## MoN2 (space group P6_3/mmc, #194), at 10 GPa
WC results
calculated smallest valence-to-conduction band gap at the same k-point: 1.314 eV

## Pb2SnZnSe4 (space group Pm, #6)
r²SCANh results
calculated smallest valence-to-conduction band gap at the same k-point: 2.194 eV
median photon energy of the optical transitions: 4.639 eV

## HfTi3O8 (space group P422, #89)
DD-PBE0+SOC results
calculated smallest valence-to-conduction band gap at the same k-point: 3.670 eV
median photon energy of the optical transitions: 7.587 eV

## Ca2STe (space group R3m)
mBEEF results
calculated smallest valence-to-conduction band gap at the same k-point: 3.214 eV

## LaInTeSe (space group Pm, #6)
M06-HF results
calculated smallest valence-to-conduction band gap at the same k-point: 4.776 eV

## chalcopyrite CuBSe2
HSE06 results
calculated smallest valence-to-conduction band gap at the same k-point: 2.396 eV

## AgInGeSe4 (space group I-4, #82)
GAM results
calculated smallest valence-to-conduction band gap at the same k-point: 1.010 eV

## Li2PtO3 (space group C2/m, #12), at 15 GPa
BLYP results
calculated smallest valence-to-conduction band gap at the same k-point: 2.210 eV
experiment: Li2PtO3 (C2/m) at ambient pressure: band gap 2.3 eV (UV-visible reflectance)

## FrScTe2 (space group P6_3/mmc, #194)
r²SCAN+SOC results
calculated smallest valence-to-conduction band gap at the same k-point: 1.301 eV

## GaAl3N4 (space group R3m, #160), +1% biaxial strain in the (0001) plane
HSE06 results
calculated smallest valence-to-conduction band gap at the same k-point: 4.394 eV
experiment: Al0.75Ga0.25N (alloy, wurtzite, P63mc): band gap 5.25 eV (film, 300 K, deep-UV photoluminescence)

## B3N2P (space group I-4m2, #119)
rev-vdW-DF2 results
calculated smallest valence-to-conduction band gap at the same k-point: 1.772 eV

## B6PAs3Sb2 (space group P3m1, #156)
HISS results
calculated smallest valence-to-conduction band gap at the same k-point: 2.240 eV

## BeCd3SeTe3 (space group P3m1, #156)
r²SCAN50+SOC results
calculated smallest valence-to-conduction band gap at the same k-point: 3.344 eV

## BeSe (space group P-3m1, #164)
LDA results
calculated smallest valence-to-conduction band gap at the same k-point: 4.153 eV
experiment: BeSe (zincblende, F-43m): smallest direct gap 5.5 eV (direct gap at zone centre)

## hexagonal Mg3BN3, +0.5% biaxial strain in the (11-20) plane
RS-DDH results
calculated smallest valence-to-conduction band gap at the same k-point: 3.242 eV

## Rb4HClBr2 (space group P2/m, #10), -3% uniaxial strain along [001], other dimensions held
HSE06 results
calculated smallest valence-to-conduction band gap at the same k-point: 4.796 eV
elastic strain energy: 2.435 meV per atom
uniaxial stress σ (positive in tension): -0.709 GPa

## orthorhombic LaYO3, +2.4% biaxial strain in the (001) plane
PBEsol results
calculated smallest valence-to-conduction band gap at the same k-point: 4.394 eV

## SnGe3Si8 (space group P3m1, #156)
r2SCAN results
calculated smallest valence-to-conduction band gap at the same k-point: 0.609 eV

## scheelite-type SrMoO4 (space group I4_1/a, #88), +1.5% biaxial strain in the (001) plane
TASK results
calculated smallest valence-to-conduction band gap at the same k-point: 4.619 eV

## GeO2 (space group I4_1/amd, #141)
LDA results
calculated smallest valence-to-conduction band gap at the same k-point: 2.534 eV
experiment: GeO2 (rutile, P42/mnm): band gap 4.68 eV

## Nb2O5 (space group C2/m), +3% shear strain between [001] and [010]
HSE06 results
calculated smallest valence-to-conduction band gap at the same k-point: 4.263 eV
elastic strain energy: 1.077 meV per atom
stress in shear: 0.647 GPa
experiment: unstrained Nb2O5 (orthorhombic, Pbam): band gap 3.5 eV

## Ba3ZnSe4 (space group R-3c, #167), +1.6% uniaxial strain along [0001]
TASK results
calculated smallest valence-to-conduction band gap at the same k-point: 3.222 eV

## GeGaAsTe (space group P3m1)
HSE06+D3(BJ) results
calculated smallest valence-to-conduction band gap at the same k-point: 0.514 eV
harmonic mean of the directional hole effective masses: 0.197 m_0

## B2CO (space group I-42d), at 10 GPa
DD-RSH-CAM results
calculated smallest valence-to-conduction band gap at the same k-point: 5.868 eV